When Li2BeO2 [P-3m1] is calculated with HSE06, the calculated min. direct gap is 7.17 eV.
We ran HSE06+D3 on HgHCO3 [P-1] and found that its calculated min. direct gap is 4.77 eV, its volumetric mass density is 5.39 g/cm^3 and its energy relative to competing phases is -25 meV/atom.
When orthorhombic LiCuThSe₃ [Cmcm] is calculated with HSE06, the calculated min. direct gap is 2.88 eV and the volumetric mass density is 5.67 g/cm^3.
When tetragonal ThOF₂ [I4₁/amd] is calculated with HSE06, the calculated min. direct gap is 6.98 eV.
We ran HSE06 on monoclinic WO₂I₂ [C2/c] and found that its calculated min. direct gap is 0.39 eV.
When tetragonal Cs₂ZnSnSe₄ [I4̄2m] is calculated with HSE06, the calculated min. direct gap is 2.69 eV.
We ran r2SCAN+rVV10 on triclinic FePSe₃ [P1̄] and found that its calculated min. direct gap is 0.65 eV. In experiments on FePSe3 (R-3), the band gap is 1.3 eV.
When monoclinic Hg₂P₂Se₆ [C2/c] is calculated with HSE06, the calculated min. direct gap is 1.95 eV.
When cubic BeTe [F4̄3m] is calculated with HSE06, the calculated min. direct gap is 4.47 eV. Experiment gives it a smallest direct gap of 4.1 eV (298 K).
When Ra2LuSbO6 [Fm-3m] is calculated with HSE06, the calculated min. direct gap is 5.00 eV.
When hexagonal antiperovskite Ba3SbN [P63/mmc] is calculated with r2SCAN+rVV10, the calculated min. direct gap is 1.05 eV.
We ran HSE06 on tetragonal Zn₂GaSbN₄ [I4̄] and found that its calculated min. direct gap is 1.79 eV.
We ran r2SCAN+U on monoclinic Li₄V₅O₈(AsO₄)₃ [Pm] and found that its calculated min. direct gap is 1.58 eV.
We ran HSE06 on AlNbO4 [F-43m] and found that its calculated min. direct gap is 6.58 eV.
We ran HSE06 on monoclinic Sr₅SnBr₆ [C2/m] and found that its calculated min. direct gap is 1.47 eV.
We ran HSE06 on monoclinic Bi₂CoIrSe₂ [P2₁] and found that its calculated min. direct gap is 1.11 eV.
We ran HSE06 on vacancy-ordered double perovskite Rb₂SnBr₆ and found that its calculated min. direct gap is 2.05 eV.
We ran HSE06 on monoclinic Rb₂SbBrCl₄ [C2] and found that its calculated min. direct gap is 2.18 eV.
We ran vdW-DF-cx on rhombohedral ZnPtO₃ [R3̄] and found that its calculated min. direct gap is 1.74 eV.
We ran HSE06 on rhombohedral SbBO₃ [R3c] and found that its calculated min. direct gap is 4.66 eV.
We ran HSE06 on NaAgCdSe2 [P3m1] and found that its calculated min. direct gap is 0.74 eV.
We ran HSEsol on tetragonal Cs₂AgGaBr₆ [I4̄2m] and found that its calculated min. direct gap is 4.29 eV, its volumetric mass density is 3.77 g/cm^3 and its energy relative to competing phases is 51 meV/atom.
We ran r2SCAN+rVV10 on Bi2FeCrO6 [R3] and found that its calculated min. direct gap is 1.18 eV. When Bi2FeCrO6 (alloy, R3c) is measured, the band gap is 2.7 eV (film, optical transmission).
We ran HSE06 on Cd7Se6Cl2 [P-4m2] and found that its calculated min. direct gap is 1.76 eV.
When rhombohedral YInTe₂ [R3̄m] is calculated with HSE06, the calculated min. direct gap is 1.24 eV.
We ran HSE06+D3 on rhombohedral AlI₃ [R3̄] and found that its calculated min. direct gap is 3.08 eV, its volumetric mass density is 5.12 g/cm^3 and its energy relative to competing phases is -201 meV/atom. When AlI3 (P21/c) is measured, the density is 3.98 g/cm³ (288 to 298 K).
When ZnBeS2 [R3m] is calculated with HSE06, the calculated min. direct gap is 4.49 eV.
When rhombohedral CaBi₂S₄ [R3̄m] is calculated with HSE06, the calculated min. direct gap is 2.04 eV.
We ran HSE06 on fluorite ZrO₂ and found that its calculated min. direct gap is 5.43 eV and its volumetric mass density is 6.28 g/cm^3. Measurements on ZrO2 (Fm-3m) find a density of 6.09 g/cm³ (cubic fluorite). Measurements on ZrO2 (monoclinic, P21/c) find a smallest direct gap of 5.3 eV (electron energy loss spectroscopy).
We ran HSE06 on rhombohedral LaSiTe₃ [R3̄] and found that its calculated min. direct gap is 1.73 eV.
We ran HSE06 on Ba2NiPtO6 [P-3m1] and found that its calculated min. direct gap is 2.52 eV.
We ran HSE06 on tetragonal Na₂MgF₄ [I4/mmm] and found that its calculated min. direct gap is 8.40 eV.